| Compound | Space group | Functional | Result | measured |
|---|---|---|---|---|
| monoclinic Li$_2$CO$_3$ | - | revPBE | calculated smallest direct band-gap energy E$_g$,dir 5.35 eV | optical gap 7.5 eV (roughly, between 7.1 and 7.6 eV by the onset's assumed shape, at 295 K, by reflection electron energy loss spectroscopy) |
| PdPtS2 | I4122 | HSE06 hybrid DFT | calculated smallest direct band-gap energy E$_g$,dir 1.27 eV; crystallographic density D$_x$ 8.11 g/cc; formation energy with respect to competing phases 0 meV atom⁻¹ | - |
| Cd$_3$Te$_2$Se | Cc | HSE06 hybrid DFT | calculated smallest direct band-gap energy E$_g$,dir 1.47 eV; calculated band gap with SOC 1.23 eV; calculated direct band gap with SOC 1.23 eV | - |
| CsTlGeBr$_2$Cl$_2$ | I4mm | r2SCAN+rVV10 | calculated smallest direct band-gap energy E$_g$,dir 1.71 eV; calculated band gap with SOC 1.65 eV | - |